We ran r2SCAN+rVV10 on Y2B6O10(OH)4·H2O [C2/c, No. 15] and found that its field gradient Vzz (Y) is -4.69 ×10²¹ V/m² and its field gradient's asymmetry (Y) is 0.92.
We ran r2SCAN on Gd4O4Se4Ti [C2/m, No. 12] and found that its electron effective mass is 0.66 m_e.
When BiF7Si [P2_1, No. 4] is calculated with r2SCAN, the field gradient Vzz (Bi) is -15.9 ×10²¹ V/m², the field gradient's asymmetry (Bi) is 0.99, the quadrupole coupling size (Bi) is 162 MHz, the highest NQR line (Bi) is 24.8 MHz, the field gradient Vzz (Si) is 0.25 ×10²¹ V/m² and the field gradient's asymmetry (Si) is 0.27.
We ran HSE06 on Ag2CO3 [P21/m] and found that its computed band gap is 1.90 eV. When it is measured, the band gap is 2.5 eV (monoclinic).
When amorphous Al0.52B0.35P0.13O1.63 is calculated with r2SCAN with HSE06's shift (remark: a learned potential made the glass), the computed Tauc gap is 6.746 eV and the refractive index at 633 nm is 1.541.
We ran r2SCAN+U on the actinium iron aluminum oxide Ac4FeAl3O12 [R-3m, No. 166] and found that its bulk modulus is 197 GPa.
We ran HISS+SOC on Ag2NiAu intermetallic [P4/mmm, No. 123] (at a pressure of 6 GPa) and found that its computed band gap is 0.00 eV.
We ran r2SCAN on NiPt8Al2 intermetallic [C2/m, No. 12] and found that its site moments (Ni) is 0.88 μB.
When 3R-MoS2 [R3m] (at 1 GPa) is calculated with r2SCAN+D3(BJ), the volume is 17.4 Å³/atom. In the lab, MoS2 (R3m) at ambient pressure shows a volume of 17.73 Å³/atom (diffraction).
We ran r2SCAN on the manganese rhodium copper boride Mn2Rh5CuB2 [P4/mbm, No. 127] and found that its mean Bader charge (Mn) is 0.97 e, its mean Bader charge (Rh) is -0.43 e, its mean Bader charge (Cu) is 0.07 e and its mean Bader charge (B) is 0.08 e.
We ran r2SCAN on Ca3Au5Zn6 intermetallic [Pmmn, No. 59] and found that its electrons per atom (filled shells, Au 5d) is 9.8, its band centre from the Fermi level (filled shells, Au 5d) is -4.98 eV, its electrons per atom (filled shells, Zn 3d) is 10 and its band centre from the Fermi level (filled shells, Zn 3d) is -7.56 eV.
We ran r2SCAN+U on BiFeO3 [R3m] and found that its distance to the next valence band of its spin is 0.00 eV.